| crystal | space group | case | method | result | lab value |
|---|---|---|---|---|---|
| Bi3SbSe6 | - | sheet | LDA | theoretical bandgap energy 0.63 eV | - |
| spinel cadmium gallium oxide | - | - | HSE06 | theoretical bandgap energy 3.41 eV | band gap 3.5 eV (powder, diffuse reflectance) |
| ordered Cs₀.₅Rb₀.₅Se | P-62m, hexagonal | - | r²SCAN+rVV10 | density 3.80 g cm⁻³; formation energy with respect to competing phases 24 meV/atom; cohesive energy (E_coh) 2.88 eV atom⁻¹ | - |
| zinc-blende ZnS | - | under biaxial strain of +2% in the (001) plane, other dimensions fixed | PBEsol | average nearest-neighbor distance 2.348 Å; shortest bond length from S to its first coordination sphere 2.348 Å; maximum first-shell bond length around sulfur 2.348 Å | - |